Calculations on Rh4SiP (No. 166) with r²SCAN (remark: metallic, and in good metals electrons carry most of the heat) yield an electronic thermal conductivity LσT at 300 K (Wiedemann–Franz) of 120 W m-1 K-1, a Pugh's ratio B/G of 3.28, a speed of longitudinal sound waves of 6.00 km/s, a speed of sound (transverse waves) of 2.79 km/s, an average sound velocity of 3.14 km/s, a ΘD of 387 K and a κph,min of 1.1 W m-1 K-1. Calculations on La2Ru2Zn3 (No. 12) with r²SCAN (remark: metallic, and in good metals electrons carry most of the heat) yield an electronic thermal conductivity LσT at 300 K (Wiedemann–Franz) of 8.4 W m-1 K-1, a Pugh's ratio B/G of 3.02, a speed of longitudinal sound waves of 3.97 km/s, a speed of sound (transverse waves) of 1.90 km/s, an average sound velocity of 2.14 km/s, a ΘD of 234 K and a κph,min of 0.59 W m-1 K-1. Calculations on Pt2Al3 (No. 164) (calculated at 300 K) with r²SCAN (remark: metallic, and in good metals electrons carry most of the heat; the lattice part leaves out scattering by electrons, so may be too high) yield an electronic thermal conductivity LσT at 300 K (Wiedemann–Franz) of 120 W m-1 K-1, a phonon thermal conductivity along the a axis of 9.0 W m-1 K-1, a κL along b of 9.0 W m-1 K-1 and a κL along c of 10 W m-1 K-1. Calculations on Y3BiSe2 (No. 164) with r2SCAN+rVV10 (remark: metallic, and in good metals electrons carry most of the heat) yield an electronic thermal conductivity at 300 K from the Wiedemann–Franz law (r2SCAN) of 13 W m-1 K-1, a Pugh's ratio B/G of 1.97, a speed of longitudinal sound waves of 4.36 km/s, a speed of sound (transverse waves) of 2.40 km/s, an average sound velocity of 2.67 km/s, a ΘD of 269 K and a κph,min of 0.58 W m-1 K-1. Calculations on MgZnGa2 (Pnma) with r²SCAN (remark: metallic, and in good metals electrons carry most of the heat) yield an electronic thermal conductivity LσT at 300 K (Wiedemann–Franz) of 42 W m-1 K-1, a Pugh's ratio B/G of 2.43, a speed of longitudinal sound waves of 4.32 km/s, a speed of sound (transverse waves) of 2.23 km/s, an average sound velocity of 2.49 km/s, a ΘD of 287 K and a κph,min of 0.73 W m-1 K-1. Calculations on MgTa3B8 (P6/mmm) with r²SCAN (remark: metallic, and in good metals electrons carry most of the heat) yield a carrier thermal conductivity LσT at 300 K calculated with PBEsol of 41 W m-1 K-1, a Pugh's ratio B/G of 1.23, a speed of longitudinal sound waves of 7.30 km/s, a speed of sound (transverse waves) of 4.55 km/s, an average sound velocity of 5.02 km/s, a ΘD of 712 K and a κph,min of 2.1 W m-1 K-1. With r²SCAN, we obtain for Al5Si (No. 65) (remark: metallic, and in good metals electrons carry most of the heat) an electronic thermal conductivity LσT at 300 K (Wiedemann–Franz) of 150 W m-1 K-1, a Pugh's ratio B/G of 2.91, a speed of longitudinal sound waves of 6.78 km/s, a speed of sound (transverse waves) of 3.29 km/s, an average sound velocity of 3.70 km/s, a ΘD of 442 K and a κph,min of 1.2 W m-1 K-1. With r²SCAN, we obtain for ZrTc2 (No. 194) (remark: metallic, and in good metals electrons carry most of the heat) an electronic thermal conductivity LσT at 300 K (Wiedemann–Franz) of 8.2 W m-1 K-1, a Pugh's ratio B/G of 6.73, a speed of longitudinal sound waves of 5.40 km/s, a speed of sound (transverse waves) of 1.90 km/s, an average sound velocity of 2.16 km/s, a ΘD of 250 K and a κph,min of 0.78 W m-1 K-1. Calculations on NbAl5 (No. 182) with r²SCAN (remark: metallic, and in good metals electrons carry most of the heat) yield an electronic thermal conductivity LσT at 300 K (Wiedemann–Franz) of 12 W m-1 K-1, a Pugh's ratio B/G of 2.22, a speed of longitudinal sound waves of 6.93 km/s, a speed of sound (transverse waves) of 3.67 km/s, an average sound velocity of 4.11 km/s, a ΘD of 485 K and a κph,min of 1.2 W m-1 K-1. With r²SCAN, we obtain for A15 Mo3Sn (remark: metallic, and in good metals electrons carry most of the heat) an electronic thermal conductivity LσT at 300 K (Wiedemann–Franz) of 41 W m-1 K-1, a Pugh's ratio B/G of 2.08, a speed of longitudinal sound waves of 6.08 km/s, a speed of sound (transverse waves) of 3.29 km/s, an average sound velocity of 3.67 km/s, a ΘD of 430 K and a κph,min of 1.1 W m-1 K-1. With r²SCAN, we obtain for D019 WIr3 (remark: metallic, and in good metals electrons carry most of the heat) an electronic thermal conductivity LσT at 300 K (Wiedemann–Franz) of 41 W m-1 K-1, a Pugh's ratio B/G of 1.83, a speed of longitudinal sound waves of 5.50 km/s, a speed of sound (transverse waves) of 3.09 km/s, an average sound velocity of 3.44 km/s, a ΘD of 421 K and a κph,min of 1.1 W m-1 K-1. With r²SCAN, we obtain for Y2Ir2In (Immm) (remark: metallic, and in good metals electrons carry most of the heat) an electronic thermal conductivity LσT at 300 K (Wiedemann–Franz) of 14 W m-1 K-1, a Pugh's ratio B/G of 3.06, a speed of longitudinal sound waves of 4.06 km/s, a speed of sound (transverse waves) of 1.94 km/s, an average sound velocity of 2.18 km/s, a ΘD of 234 K and a κph,min of 0.57 W m-1 K-1. Calculations on NdNiC2 (Amm2) with r²SCAN (remark: metallic, and in good metals electrons carry most of the heat) yield an electronic thermal conductivity LσT at 300 K (Wiedemann–Franz) of 11 W m-1 K-1, a Pugh's ratio B/G of 1.63, a speed of longitudinal sound waves of 6.26 km/s, a speed of sound (transverse waves) of 3.64 km/s, an average sound velocity of 4.04 km/s, a ΘD of 508 K and a κph,min of 1.3 W m-1 K-1. Calculations on TiMnAl2 (No. 123) with r²SCAN (remark: metallic, and in good metals electrons carry most of the heat) yield a carrier thermal conductivity LσT at 300 K calculated with PBEsol of 37 W m-1 K-1, a Pugh's ratio B/G of 1.40, a speed of longitudinal sound waves of 6.69 km/s, a speed of sound (transverse waves) of 4.04 km/s, an average sound velocity of 4.47 km/s, a ΘD of 540 K and a κph,min of 1.4 W m-1 K-1. With r²SCAN, we obtain for MgTiNi4 (F-43m) (remark: metallic, and in good metals electrons carry most of the heat) an electronic thermal conductivity LσT at 300 K (Wiedemann–Franz) of 24 W m-1 K-1, a Pugh's ratio B/G of 2.10, a speed of longitudinal sound waves of 6.41 km/s, a speed of sound (transverse waves) of 3.46 km/s, an average sound velocity of 3.87 km/s, a ΘD of 498 K and a κph,min of 1.4 W m-1 K-1. With r²SCAN, we obtain for GdRhSi3 (No. 107) (remark: metallic, and in good metals electrons carry most of the heat) a carrier thermal conductivity LσT at 300 K calculated with PBEsol of 22 W m-1 K-1, a Pugh's ratio B/G of 2.09, a speed of longitudinal sound waves of 5.60 km/s, a speed of sound (transverse waves) of 3.03 km/s, an average sound velocity of 3.38 km/s, a ΘD of 391 K and a κph,min of 0.98 W m-1 K-1. With r²SCAN, we obtain for Ta4AlGe (I422) (remark: metallic, and in good metals electrons carry most of the heat) an electronic thermal conductivity LσT at 300 K (Wiedemann–Franz) of 14 W m-1 K-1, a Pugh's ratio B/G of 1.75, a speed of longitudinal sound waves of 5.15 km/s, a speed of sound (transverse waves) of 2.94 km/s, an average sound velocity of 3.26 km/s, a ΘD of 379 K and a κph,min of 0.93 W m-1 K-1. Calculations on Nb2FeB2 (No. 127) with r²SCAN (remark: metallic, and in good metals electrons carry most of the heat) yield a carrier thermal conductivity LσT at 300 K calculated with PBEsol of 20 W m-1 K-1, a Pugh's ratio B/G of 1.46, a speed of longitudinal sound waves of 7.87 km/s, a speed of sound (transverse waves) of 4.71 km/s, an average sound velocity of 5.21 km/s, a ΘD of 688 K and a κph,min of 1.9 W m-1 K-1. Calculations on Mg2Si (P4/nmm) with r²SCAN (remark: metallic, and in good metals electrons carry most of the heat) yield an electronic thermal conductivity LσT at 300 K (Wiedemann–Franz) of 17 W m-1 K-1, a Pugh's ratio B/G of 1.72, a speed of longitudinal sound waves of 6.88 km/s, a speed of sound (transverse waves) of 3.93 km/s, an average sound velocity of 4.37 km/s, a ΘD of 480 K and a κph,min of 1.1 W m-1 K-1. When Mg2Si (Fm-3m) is measured, the mean speed of sound is 5.35 km/s (resonant ultrasound) and the Debye temperature is 398 K. With r²SCAN, we obtain for Ba2NiSi3 (P-62m) (remark: metallic, and in good metals electrons carry most of the heat) an electronic thermal conductivity LσT at 300 K (Wiedemann–Franz) of 14 W m-1 K-1, a Pugh's ratio B/G of 1.67, a speed of longitudinal sound waves of 4.50 km/s, a speed of sound (transverse waves) of 2.60 km/s, an average sound velocity of 2.88 km/s, a ΘD of 296 K and a κph,min of 0.64 W m-1 K-1. With r²SCAN, we obtain for AgZnAl2 (R-3m) (remark: metallic, and in good metals electrons carry most of the heat) an electronic thermal conductivity LσT at 300 K (Wiedemann–Franz) of 92 W m-1 K-1, a Pugh's ratio B/G of 2.61, a speed of longitudinal sound waves of 4.92 km/s, a speed of sound (transverse waves) of 2.48 km/s, an average sound velocity of 2.78 km/s, a ΘD of 329 K and a κph,min of 0.87 W m-1 K-1. Calculations on Zr6AgAu (No. 200) with r²SCAN (remark: metallic, and in good metals electrons carry most of the heat) yield an electronic thermal conductivity LσT at 300 K (Wiedemann–Franz) of 12 W m-1 K-1, a Pugh's ratio B/G of 2.46, a speed of longitudinal sound waves of 4.59 km/s, a speed of sound (transverse waves) of 2.36 km/s, an average sound velocity of 2.64 km/s, a ΘD of 284 K and a κph,min of 0.68 W m-1 K-1. With r²SCAN, we obtain for ZrIr2Pt (P4/mmm) (remark: metallic, and in good metals electrons carry most of the heat) an electronic thermal conductivity LσT at 300 K (Wiedemann–Franz) of 85 W m-1 K-1, a Pugh's ratio B/G of 1.68, a speed of longitudinal sound waves of 5.28 km/s, a speed of sound (transverse waves) of 3.04 km/s, an average sound velocity of 3.37 km/s, a ΘD of 401 K and a κph,min of 1.0 W m-1 K-1. With r²SCAN, we obtain for YAg2In (No. 225) (remark: metallic, and in good metals electrons carry most of the heat) an electronic thermal conductivity LσT at 300 K (Wiedemann–Franz) of 35 W m-1 K-1, a Pugh's ratio B/G of 3.18, a speed of longitudinal sound waves of 3.82 km/s, a speed of sound (transverse waves) of 1.80 km/s, an average sound velocity of 2.03 km/s, a ΘD of 219 K and a κph,min of 0.54 W m-1 K-1. With r²SCAN, we obtain for CaMg2Pt2 (No. 139) (remark: metallic, and in good metals electrons carry most of the heat) an electronic thermal conductivity LσT at 300 K (Wiedemann–Franz) of 90 W m-1 K-1, a Pugh's ratio B/G of 2.97, a speed of longitudinal sound waves of 3.88 km/s, a speed of sound (transverse waves) of 1.87 km/s, an average sound velocity of 2.10 km/s, a ΘD of 229 K and a κph,min of 0.57 W m-1 K-1. Calculations on Ti2RhPtCu2Al2 (No. 115) with r²SCAN (remark: metallic, and in good metals electrons carry most of the heat) yield an electronic thermal conductivity LσT at 300 K (Wiedemann–Franz) of 11 W m-1 K-1, a Pugh's ratio B/G of 3.59, a speed of longitudinal sound waves of 5.38 km/s, a speed of sound (transverse waves) of 2.42 km/s, an average sound velocity of 2.73 km/s, a ΘD of 337 K and a κph,min of 0.98 W m-1 K-1. Calculations on L21 TmCu2In with r²SCAN (remark: metallic, and in good metals electrons carry most of the heat) yield an electronic thermal conductivity LσT at 300 K (Wiedemann–Franz) of 49 W m-1 K-1, a Pugh's ratio B/G of 2.13, a speed of longitudinal sound waves of 4.07 km/s, a speed of sound (transverse waves) of 2.19 km/s, an average sound velocity of 2.44 km/s, a ΘD of 281 K and a κph,min of 0.70 W m-1 K-1. With r²SCAN, we obtain for Mn3PdN antiperovskite (remark: metallic, and in good metals electrons carry most of the heat) a carrier thermal conductivity LσT at 300 K calculated with PBEsol of 10 W m-1 K-1, a Pugh's ratio B/G of 1.78, a speed of longitudinal sound waves of 5.62 km/s, a speed of sound (transverse waves) of 3.19 km/s, an average sound velocity of 3.55 km/s, a ΘD of 454 K and a κph,min of 1.2 W m-1 K-1. With r2SCAN+rVV10, we obtain for Pr3TiSb5 (No. 193) (remark: metallic, and in good metals electrons carry most of the heat) an electronic thermal conductivity at 300 K from the Wiedemann–Franz law (r2SCAN) of 14 W m-1 K-1, a Pugh's ratio B/G of 1.88, a speed of longitudinal sound waves of 3.99 km/s, a speed of sound (transverse waves) of 2.23 km/s, an average sound velocity of 2.48 km/s, a ΘD of 246 K and a κph,min of 0.52 W m-1 K-1.